First-principles data

Formula	Symmetry	Functional	Result	measured
high-temperature Y(BH4)3	-	DFT (r2SCAN)	modulus of elasticity in shear 18.6 GPa; Young modulus 46.6 GPa; Poisson's ratio 0.25; crystallographic density Dx 1.33 g/cm3; incompressibility K 31.7 GPa; A^U 1.8	-
CdVF6	P-1, no. 2	r2SCAN+U	modulus of elasticity in shear 15.9 GPa; Young modulus 37.6 GPa; Poisson's ratio 0.18; crystallographic density Dx 4.19 g/cm3; incompressibility K 16.8 GPa; A^U 4.6	-
K2PtTe3O12	R-3m, no. 166	DFT (r2SCAN)	modulus of elasticity in shear 83.4 GPa; Young modulus 202 GPa; Poisson's ratio 0.21; crystallographic density Dx 5.51 g/cm3; incompressibility K 114 GPa; A^U 0.25	-
TaPd6Ga	P4/mmm, no. 123	DFT (r2SCAN)	modulus of elasticity in shear 85.2 GPa; Young modulus 223 GPa; Poisson's ratio 0.31; crystallographic density Dx 12.4 g/cm3; incompressibility K 196 GPa; A^U 0.29	-
RuIr2Zn	P4/mmm	DFT (r2SCAN)	modulus of elasticity in shear 145 GPa; Young modulus 369 GPa; Poisson's ratio 0.28; crystallographic density Dx 16.5 g/cm3; incompressibility K 270 GPa; A^U 0.49	-
Y4InSe3	I4/mmm, no. 139	r2SCAN+rVV10	modulus of elasticity in shear 44.4 GPa; Young modulus 111 GPa; Poisson's ratio 0.25; crystallographic density Dx 5.82 g/cm3; incompressibility K 73.6 GPa; A^U 1.3	-
Mn2GaGe	I4/mmm, no. 139	DFT (r2SCAN)	modulus of elasticity in shear 35 GPa; Young modulus 91 GPa	-
güggenite (Cu2MgO3)	-	DFT (r2SCAN)	modulus of elasticity in shear 66.2 GPa; Young modulus 166 GPa; Poisson's ratio 0.25; crystallographic density Dx 5.54 g/cm3; incompressibility K 101 GPa; A^U 1.1	-
Ba3CeRe2N8	P-3m1, no. 164	DFT (r2SCAN)	modulus of elasticity in shear 43.9 GPa; Young modulus 113 GPa; Poisson's ratio 0.28; crystallographic density Dx 6.82 g/cm3; incompressibility K 85.4 GPa; A^U 0.70	-
Ta7B4C4	Immm	DFT (r2SCAN)	modulus of elasticity in shear 216 GPa; Young modulus 530 GPa	-
SrMg8Ir4	I4/mmm, no. 139	DFT (r2SCAN)	modulus of elasticity in shear 29.0 GPa; Young modulus 78.7 GPa; Poisson's ratio 0.36; crystallographic density Dx 7.20 g/cm3; incompressibility K 91.4 GPa	-
KNiPaS3	Cmcm, no. 63	DFT (r2SCAN)	modulus of elasticity in shear 23.7 GPa; Young modulus 59.9 GPa; Poisson's ratio 0.26; crystallographic density Dx 5.15 g/cm3; incompressibility K 37.3 GPa; A^U 3.6	-
VPO4·2H2O	P21/c, no. 14	r2SCAN+U	modulus of elasticity in shear 36 GPa; Young modulus 93 GPa	-
Hf2Co3Ni	R-3m, no. 166	DFT (r2SCAN)	modulus of elasticity in shear 77.5 GPa; Young modulus 203 GPa; Poisson's ratio 0.31; crystallographic density Dx 12 g/cm3; incompressibility K 174 GPa; A^U 0.25	-
ZrFe4Pt	F-43m, no. 216	DFT (r2SCAN)	modulus of elasticity in shear 82.3 GPa; Young modulus 213 GPa; Poisson's ratio 0.29; crystallographic density Dx 10.2 g/cm3; incompressibility K 172 GPa; A^U 0.09	-
chalcopyrite CuBSe2	I-42d, no. 122	DFT-PBEsol	modulus of elasticity in shear 53 GPa; Young modulus 136 GPa	-
Hf3Mn2Fe7	R-3m, no. 166	DFT (r2SCAN)	modulus of elasticity in shear 80.4 GPa; Young modulus 201 GPa; Poisson's ratio 0.25; crystallographic density Dx 10.1 g/cm3; incompressibility K 133 GPa; A^U 0.21	-
ZrTi2Al	Amm2, no. 38	DFT (r2SCAN)	modulus of elasticity in shear 54 GPa; Young modulus 137 GPa	-
MnFe3B4	Pm, no. 6	DFT (r2SCAN)	modulus of elasticity in shear 169 GPa; Young modulus 402 GPa; Poisson's ratio 0.19; crystallographic density Dx 6.69 g/cm3; incompressibility K 215 GPa; A^U 0.13	-
Sc2AgSe	Cmcm, no. 63	DFT (r2SCAN)	modulus of elasticity in shear 39.4 GPa; Young modulus 103 GPa; Poisson's ratio 0.30; crystallographic density Dx 5.56 g/cm3; incompressibility K 85.9 GPa; A^U 1.1	-
CdSe	Fm-3m, no. 225	DFT (r2SCAN)	modulus of elasticity in shear 34.2 GPa; Young modulus 88.2 GPa; Poisson's ratio 0.29; crystallographic density Dx 6.92 g/cm3; incompressibility K 70.2 GPa; A^U 0.04	bulk modulus = 74 GPa (6-coordinate, high-pressure phase); CdSe (P63mc): shear modulus = 15.29 GPa (polycrystal, 295 K, from pulse-echo speeds of sound), Young's modulus = 42 GPa, Poisson's ratio = 0.37; CdSe (cadmoselite, wurtzite type, P63mc): density = 5.66 g/cm³ (X-ray density)
MgGa2O4	Cm, no. 8	DFT (r2SCAN)	modulus of elasticity in shear 95.0 GPa; Young modulus 244 GPa; Poisson's ratio 0.29; crystallographic density Dx 5.31 g/cm3; incompressibility K 191 GPa; A^U 0.61	MgGa2O4 (spinel, Fd-3m): density = 5.298 g/cm³ (X-ray density), bulk modulus = 192 GPa (single crystal, 298 K, derived from measured elastic stiffnesses)
AgZn2(PO4)2	P21/c, no. 14	DFT (r2SCAN)	modulus of elasticity in shear 39 GPa; Young modulus 102 GPa	-
Hf4FeRh3	P4/mmm, no. 123	DFT (r2SCAN)	modulus of elasticity in shear 51.8 GPa; Young modulus 141 GPa; Poisson's ratio 0.36; crystallographic density Dx 13.2 g/cm3; incompressibility K 173 GPa; A^U 0.55	-